Table 7. Electron affinity of some elements
Element	EA (kJ/mol)
hydrogen (H)	73
helium (He)	unbound
lithium (Li)	60
beryllium (Be)	unbound
boron (B)	27
carbon (C)	122